First-principles data

When tetragonal CoRh8 [I4/mmm] is calculated with r²SCAN, the ΔHf is 0.03 eV atom⁻¹.
When the Pt(111)/YAlO3(100) interface is calculated with r2SCAN+rVV10 with HSE06 band edges (remark: this method failed a lab check: a barrier's change between two metals on one substrate), the Schottky barrier Φn is 3.83 eV and the Schottky barrier Φp is 3.52 eV.
Experimentally, CaC2O4N4H6 (P21/c) has a volume of 9.76 Å³/atom (diffraction). We ran r2SCAN+rVV10 on monoclinic CaC2O4N4H6 [P2_1/c] and found that its atomic volume is 9.4 Å^3/atom.
When rhombohedral CaUO4 [R-3m] is calculated with r²SCAN, the effective mass of electrons in the (001) plane is 2.7 m0.